Calculated properties

[r²SCAN+U] MgNiTi(PO4)3 (R3c): worst-axis resistivity scaling figure of merit ρ0 × λ = 122 ×10⁻¹⁶ Ω m², transport spin polarisation = 100 %
[PBEsol] GeO2 (Pbca), fixed TiO2 cell (remark: without LO-TO splitting): top zone-centre optical mode = 725 cm-1; vs experimental value: unstrained GeO2 (rutile-type, P42/mnm): highest zone-centre phonon = 873 cm⁻¹ (300 K, micro-Raman spectroscopy)
[HSE06] La2CdGeO6 (R-3): theoretical energy band gap = 4.74 eV
[r²SCAN+rVV10] glassy Zn0.49Mg0.26Al0.18Ga0.07O1.12 (remark: a learned potential made the glass): average Born effective charge of Al = 2.68 e, average Born effective charge of Ga = 2.75 e, average Born effective charge of Mg = 1.99 e, average Born effective charge of O = -1.94 e, average Born effective charge of Zn = 2.02 e
[r²SCAN+rVV10] Sr2IBrF2 (P4mm): me* = 0.52 m₀
[r2SCAN] HfCo6Ge6 (P6/mmm), (10-11) surface, ending in half a plane of Hf over Ge: surface energy = 1.72 J m⁻²
[r2SCAN] ClKO3(010) (Pnma), outermost layer O, subsurface KClO: surface energy = 0.24 J m⁻²
[r²SCAN+rVV10] Cd4TeSe3 (P-43m), at 300 K: cubic anharmonicity of the forces at classical thermal amplitudes as a percentage of the harmonic term = 24, percentage contribution of four-phonon processes to the scattering of heat-carrying phonons = 33, off-diagonal contribution to lattice thermal conductivity in percent = 3